crystal, space group, case, theory, result, measured
SrAlSn, P3m1, -, r2SCAN, total magnetic moment per atom 0.00 μB per atom, -
In₃AlP₄, P-43m, +1% uniaxial strain along [110], HSE06@PBE, calculated energy gap 1.92 eV, "In3AlP4 (alloy, P63mc): band gap = 2.05 eV (nanostructure, 300 K, cathodoluminescence)"
AlY₃O, Pm-3m, -, r2SCAN, atomic volume 21.0 A^3/atom, -
zinc-blende AlAs, -, +1% uniaxial strain along [111], PBEsol, a 5.685 Å; ρ_calc 3.684 g/cm^3; average nearest-neighbour interatomic distance 2.459 Å; shortest As–neighbor distance in the first coordination shell 2.459 Å; distance from As to its farthest first-shell neighbor 2.470 Å; strain averaged over the two transverse directions -0.209 %, "unstrained AlAs (zincblende, F-43m): a = 5.661 Å (298 K), density = 3.76 g/cm³ (calculated from lattice parameter)"